Calculated properties

At the r²SCAN+rVV10 level, K2NpSbSe4 (P2/m) shows a formation energy of -1.30 eV per atom.
At the r²SCAN level, ordered SrCu2Sb1.5As0.5 (P-4m2, No. 115) shows a reflectance (450 nm) of 44 %, a reflectance (550 nm) of 35 %, a reflectance (633 nm) of 30 % and a reflectance (650 nm) of 31 %.
According to mTASK, PbMgBa (P4/nmm, No. 129) has a density of states within about 0.4 eV of the Fermi level of 0.040 states/eV per atom.
At the r²SCAN level, In3Ag2Ca (Immm, No. 71) shows an absorption of a small sphere in water (400 to 700 nm) of 15 μm²/μm³ and an absorption of a small sphere in water (700 to 1350 nm) of 2.8 μm²/μm³.
According to GW (G0W0@r²SCAN), AgBaAs (P63/mmc, No. 194) has a quasiparticle weight at valence top of 0.73 and a quasiparticle weight at conduction bottom of 0.74.
According to r²SCAN, CrMg2H6 (Fm-3m, No. 225) has a nearest neighbours (Cr–H) of 1.66 Å and a nearest neighbours (Mg–H) of 2.34 Å.
According to r²SCAN, Pd2GdO4 (I41/a, No. 88) (remark: metallic, and in good metals electrons carry most of the heat) has a bulk over shear modulus of 2.81, a longitudinal sound speed of 5.44 km/s, a transverse sound speed of 2.67 km/s, a mean sound speed of 3.00 km/s, a Debye temperature of 389 K and a minimum lattice thermal conductivity of 1.1 W/(m K).
According to r²SCAN, CuNi3FeLa (P-6m2, No. 187) has an interband ε2 (0.5 eV) of 43, an interband ε2 (0.75 eV) of 51, an interband ε2 (1 eV) of 42, an interband ε2 (1.25 eV) of 39, an interband ε2 (1.5 eV) of 33 and an interband ε2 (2 eV) of 23.
According to r²SCAN, wurtzite-stannite MgCu2SiSe4 has a volume of 22.0 Å³ per atom. In experiments on it, the volume is 21.98 Å³/atom (293 K, diffraction).
At the r²SCAN+rVV10 level, Rb2SiTeSeS (C2/m) shows a mean Bader basin volume (Rb) of 30.4 Å³, a mean Bader basin volume (Si) of 9.4 Å³, a mean Bader basin volume (Te) of 56.1 Å³, a mean Bader basin volume (Se) of 46.0 Å³ and a mean Bader basin volume (S) of 37.0 Å³.
According to r²SCAN, GaZn3Pt4Sr2 (P-4m2, No. 115) has a plasma frequency of 4.22 eV, a rms Fermi velocity of 5.78 ×10⁵ m/s, a resistivity times mean free path of 17.9 ×10⁻¹⁶ Ω m², a lowest plasma frequency of 3.20 eV, a highest plasma frequency of 4.65 eV and a resistivity times mean free path along best axis of 15.0 ×10⁻¹⁶ Ω m².
At the r²SCAN+rVV10 level, C28H32B2N8O2S4U (P-1, No. 2) shows a formation energy of -0.20 eV per atom.